[r2SCAN+U] Na₂CoCl₆ (sodium cobalt chloride) in P2₁/c: opposite-spin valence band edge below the VBM = 0.03 eV, width of the fully spin-polarized energy window above the CBM = 1.10 eV
[r2SCAN meta-GGA] Sr2Zn3In in Cm: calculated band gap E_g = 0.0 eV
[r2SCAN meta-GGA] AuGe2SiP4 in Fmm2: electric field gradient V_zz at Ge = -1.82 ×10²¹ V/m², asymmetry parameter of the electric field gradient at Ge = 0.91, unsigned quadrupole coupling constant (QCC) of Ge = 8.65 MHz, highest NQR transition frequency for Ge = 1.34 MHz, electric field gradient V_zz at Si = -0.70 ×10²¹ V/m²
[r2SCAN meta-GGA] SrRuSn₃ intermetallic in I4mm: Fermi-level DOS projected onto Sr 4d orbitals (per eV per Sr atom) = 0.60, Fermi-level DOS projected onto Ru 4d orbitals (per eV per Ru atom) = 1.16, Fermi-level DOS projected onto Sn 5s orbitals (per eV per Sn atom) = 0.093, Fermi-level DOS projected onto Sn 5p orbitals (per eV per Sn atom) = 0.52
[r2SCAN+U] Ba₂Fe(HP₂O₇)(P₂O₇) in P1: valence band effective density of states N_v at 300 K = 4.3e+20 cm⁻³, E(VB) − E(VB−1) in the spin channel of the valence-band maximum = 0.08 eV, energy spacing ΔE between the α- and β-spin valence-band tops = 0.13 eV
[r2SCAN+rVV10] SrMnGe (strontium manganese germanide) in P4/nmm, elements: metals: minimum anti-site pair energy = 3.43 eV
[r2SCAN+rVV10] Cu₃Sn(100) [Pmmn]/SnO₂(101) [P4₂/mnm] interface (remark: this method failed a lab check: work of separation): work of separation per unit area = 1.73 J/m2
[r2SCAN meta-GGA] ZnIn₄ intermetallic in I4/mmm: reflectance at 450 nm = 92 %, reflectance at 550 nm = 92 %, reflectance at 633 nm = 92 %, reflectance at 650 nm = 92 %
[HSE06+BSE] MgO₂ (magnesium dioxide) in Pnnm: binding energy E_b of the lowest-energy direct exciton = 3.445 eV
[r2SCAN with HSE06 band edges] CsCdP3O9 in Pnma, In on Cd's site: ZPL energy for hole capture by the -1 charge state = 4.84 eV, Franck–Condon shift for hole capture at charge -1 = 1.84 eV, average phonon energy for hole capture in charge state -1 = 54 meV, classical hole capture barrier (q = -1) = 1.22 eV, vertical emission energy for radiative hole capture by the -1 state = 3.00 eV, full width at half maximum of the emission band at 300 K for hole capture at charge -1 = 0.84 eV
[r2SCAN+rVV10] C₁₂H₁₂F₆N₄Si in P1̄: ∂E_g/∂p = -63.8 meV/GPa, calculated volumetric deformation potential of the energy gap = 1.47 eV, calculated dE_g^dir/d ln V = 2.00 eV, bulk modulus (K) = 23.1 GPa
[r2SCAN with spin–orbit coupling] KLiBeF₄ (potassium lithium beryllium fluoride) in P6₃, mobile holes (h⁺) (remark: The holes are so heavy that they may hop rather than move in bands, which the calculation assumes): thermopower S with 1e+18 carriers/cm³ at 900 K = 894 μV/K, thermopower S with 1e+19 carriers/cm³ at 900 K = 696 μV/K, thermopower S with 1e+20 carriers/cm³ at 900 K = 498 μV/K, thermopower S with 1e+21 carriers/cm³ at 900 K = 299 μV/K
[r2SCAN meta-GGA] ZnS (zinc(II) sulfide) in P3m1, (101̄0) facet, Zn₂S₂ termination above Zn₃S₃, from the bulk band edges: surface IP = 6.5 eV [experiment: ZnS (phase not stated): surface ionisation energy = 7.6 eV]
[r2SCAN meta-GGA] Sr2YNbO6 in C2/m: average volume per atom = 14 Å^3/atom [experiment: Sr2YNbO6 (P21/c): volume = 14.05 Å³/atom (293 K, diffraction)]
[DFT (PBEsol)] rutile stannic oxide in P4₂/mnm, temperature: 300, grain: 20: largest eigenvalue of the κ_l tensor at 300 K (Peierls–Boltzmann equation, DFT-PBEsol) = 49.80 W m⁻¹ K⁻¹, average lattice thermal conductivity of the isotopically pure crystal at 300 K (BTE, PBEsol) = 40.24 W m⁻¹ K⁻¹, four-phonon scattering fraction for heat-carrying phonons at 300 K (BTE, PBEsol) = 5.8 %, MFP above which phonons contribute half of κ_L at 300 K from the Boltzmann transport equation with PBEsol = 70.4 nm, a-axis lattice thermal conductivity at 300 K (BTE, PBEsol) = 32.47 W m⁻¹ K⁻¹, κ_ph,b (300 K, PBEsol BTE) = 32.47 W m⁻¹ K⁻¹ [experiment: thermal conductivity = 55 W/(m K) (rutile, in the basal plane)]
[r2SCAN meta-GGA] SrRhZn in P4/nmm, (100) surface, 4.5 Å film (remark: doubtful): DOS within ~0.2 eV of E_F = 0.586 states/eV per atom